Computed values

Within PET-OMat-S (machine-learned potential), MnO3Sr2 in Immm (keeping the Sr2CuO3 lattice) is found to have a lowest optical phonon frequency at Γ (imaginary shown as negative) of 118.9 cm-1.
Within r²SCAN, Fe2Hg2Ti3 in I4/mmm is found to have a ΔEf of -0.12 eV atom⁻¹.
Electrons in NaCdVO4 in Cmcm was studied in HSE06+SOC, where its 900 K Seebeck coefficient when doped to 1e+18 carriers per cubic centimeter equals -836 μV/K, its 900 K Seebeck coefficient when doped to 1e+19 carriers per cubic centimeter equals -638 μV/K, its 900 K Seebeck coefficient when doped to 1e+20 carriers per cubic centimeter equals -440 μV/K and its 900 K Seebeck coefficient when doped to 1e+21 carriers per cubic centimeter equals -246 μV/K.
Electron transport in O3Pb2 in Cmcm was studied in r2SCAN+SOC, where its (PF/τ)_max (300 K) equals 2.9 ×10¹⁰ W/(m K² s) and its (PF/τ)_max (900 K) equals 15 ×10¹⁰ W/(m K² s).
The (201) surface of VRh in P4/mmm was studied in r²SCAN, where its E_surf equals 2.71 J/m2.
Within r2SCAN+U, Sr2NiTeO6 in Fm-3m is found to have a V/N of 12.4 A^3/atom. Measurements on Sr2NiTeO6 (C2/m) find a volume of 12.33 Å³/atom (diffraction).
Within r2SCAN+rVV10, amorphous Si50C12H38 (1.749 g/cm3) (remark: a learned potential made the glass) is found to have an elastic modulus (E) of 52.724 GPa, a mean coordination of 3.959, a mean bond length of 2.298 Å, a per-atom formation energy of 0.112 eV atom⁻¹ and a pressure (−Tr(σ)/3) of -0.891 GPa.
Cs2KSn2Br7 in I4/mmm was studied in r2SCAN+rVV10, where its Vzz(Cs) equals -3.01 ×10²¹ V/m², its η of the EFG at Cs equals 0.00, its Cs quadrupolar coupling constant CQ (absolute value) equals 0.250 MHz, its highest zero-field quadrupole resonance frequency of the Cs nuclei equals 0.053 MHz, its Vzz(K) equals 0.195 ×10²¹ V/m² and its η of the EFG at K equals 0.00.
Within r2SCAN+U, BiCaFeO4 in P212121 is found to have a magnetization M of 0.00 μB/atom.
Ba2Ag3AlSn4 in P-4m2 was studied in r²SCAN, where its plasma energy ħω_p equals 4.33 eV, its RMS Fermi velocity equals 6.86 ×10⁵ m/s, its ρλ equals 20.1 ×10⁻¹⁶ Ω m², its minimum plasma frequency equals 2.20 eV, its maximum plasma energy ħω_p equals 5.07 eV and its ρλ along the most favorable axis equals 15.2 ×10⁻¹⁶ Ω m².
Within r2SCAN0, IrSe2 in Pnma is found to have a ΔEf of -0.57 eV atom⁻¹.
AuCoMn2 in P4/mmm was studied in r²SCAN, where its reflectance dip wavelength equals 460 nm and its reflectance at the dip equals 49 %.